- Y2O2Bi (ThCr2Si2 type, I4/mmm, 10 atoms per cell, polycrystal, post-oxidized then vacuum annealed, powder XRD Rietveld): unit cell volume (lab-measured) 199.1 Å³, or 19.91 Å³ per atom
- SiC (4H, P63mc, Z = 4, 300 K, X-ray diffraction): unit cell volume (lab-measured) 82.22 Å³, or 10.28 Å³ per atom
- Pb5(AsO4)3Cl (mimetite, P63/m, Z = 2): unit cell volume (lab-measured) 675.6 Å³, or 16.09 Å³ per atom
- NaAl11O17 (β-alumina, P63/mmc, 58 atoms per cell, Na2O-rich, 6.2-6.8% Na2O): unit cell volume (lab-measured) 610.6 Å³, or 10.53 Å³ per atom
- KZrCuTe3 (Cmcm, Z = 4, single crystal, 113 K, single-crystal X-ray diffraction): unit cell volume (lab-measured) 680.8 Å³, or 28.37 Å³ per atom
- CeRh2 (Fd-3m, 24 atoms per cell, X-ray diffraction): unit cell volume (lab-measured) 428.8 Å³, or 17.87 Å³ per atom